DFT results

1. 2H-cadmium iodide in P-3m1: HSE06 hybrid DFT computed min. direct gap 3.65 eV; vs experiment: CdI2 (P63mc): smallest direct gap 3.8 eV (at an unstated temperature, by optical reflectivity, on a single crystal)
2. KCaAs in P4/nmm: r2SCAN meta-GGA magnetic moment 0.00 μB/atom
3. LiBiO2 in Cc: rev-vdW-DF2 calculated density 7.18 g/cm3, E_hull (compound itself excluded from the hull) 113 meV per atom
4. Co2RhNiP2 in P-62m, +2% [0001] uniaxial strain: DFT (PBE) average transverse strain -0.686 %
5. VTe2 (vanadium ditelluride), two-dimensional (2D) nanosheet, bilayer, 0° twist, Te at the hollow site: rev-vdW-DF2 maximum spin magnetic moment on a single atom 0.929 Bohr magnetons
6. Nb4W5Sn in R-3m, nonmagnetic calculation: r2SCAN meta-GGA calculated density 13.66 g/cm3, cohesive energy 6.88 eV/atom, N(EF) 0.59 per eV per atom
7. ScAuGe in F-43m, using the ScAuSn cell parameters: HSE06 hybrid DFT computed lowest direct bandgap 0.491 eV
8. KAcSn2O6 in R32: r2SCAN meta-GGA min. optical phonon freq. -70 cm-1
9. LiTiO2 in P-3m1: LDA+U DOS within ~0.2 eV of EF 0.335 states/eV per atom, average electron speed at the Fermi level 4.508 10⁵ m/s
10. tetragonal strontium molybdate: r2SCAN meta-GGA mean atomic volume 14.7 Å³/atom; vs experiment: volume 14.59 Å³/atom (diffraction)
11. WS2 (tungsten disulfide) in P6_3/mmc: revPBE reciprocal of the direction-averaged inverse hole effective mass 0.624 m₀; vs experiment: WS2 (single layer, P63/mmc): hole mass 0.4 m_e (monolayer, film, 110 K, ARPES)
12. SbOI (antimonyl iodide) in Cmce: r2SCAN meta-GGA mean in-plane me* (r²SCAN) 0.24 m₀